Simulation summary

TlAg3Cl2F6 in C2/m, #12 by r²SCAN => EFG Vzz (Tl) 20.4 ×10²¹ V/m², EFG asymmetry (Tl) 0.10, EFG Vzz (Cl) -17.3 ×10²¹ V/m², EFG asymmetry (Cl) 0.64, magnitude of e²qQ/h at the Cl site 34.3 MHz, maximum chlorine nuclear quadrupole resonance (NQR) frequency 18.3 MHz
SnSi6 in P21/m, #11 by r²SCAN => density ρ 3.12 g cm⁻³, energy relative to competing phases 60 meV per atom, cohesive energy (E_coh) 4.41 eV per atom, electronic density of states at the Fermi level N(EF) 0.06 per eV per atom
ZrNb(PO4)3 in R3c, #161 by r2SCAN + SOC => magnitude of the valence-band spin splitting 0.00 meV, spin-splitting energy ΔE (CB) 0.00 meV
Zr3IrGa5 in P-62m by GGA-PBEsol (remark: without LO-TO splitting) => highest Γ-point phonon frequency 236 cm^-1
Mn2VS4 in P-1, #2 by HSE => calculated electronic band gap 0.0 eV
SrRhGe3 in I4mm, #107 by r²SCAN => NN Rh–Ge separation 2.43 Å, NN Sr–Ge separation 3.28 Å
PdNi2InSb in P3m1, #156 by HSE12 => density of electronic states g(E) within roughly 0.2 eV on either side of the Fermi level 0.342 states/eV per atom
Pt2Al3 in P-3m1, Al 2p3/2 core level by HSE => BE relative to EF 73.15 eV
C16H18O4 in P21/c, #14 by r2SCAN+rVV10 shifted to the HSE06 gap => optical absorption edge at 1 μm⁻¹ (direct transitions only) 4.40 eV, calculated onset energy in excess of the band gap Eg 0.00 eV, optical absorption edge at 10 μm⁻¹ (direct transitions only) 4.58 eV, linear absorption coefficient (direct transitions, 589 nm) 0.00 per μm, ideal solar cell efficiency for a 0.5 μm thick absorber with direct absorption only 0.0 %
1T-NiTe2 by HSE06+D3 (remark: D3 may have made this false) => E_f -0.4 eV per atom; vs experiment: formation enthalpy -21 kcal/mol (298 K)
CsMnCl3 in R-3m by r2SCAN+U+rVV10 => atomic volume 28 Å3/atom; vs experiment: volume 27.94 Å³/atom (diffraction)
In6N3PAs2 in P31m, #157 by PET-OMAD-S (machine-learned potential) => lowest zone-center optical phonon frequency (negative if imaginary) 55.06 cm^-1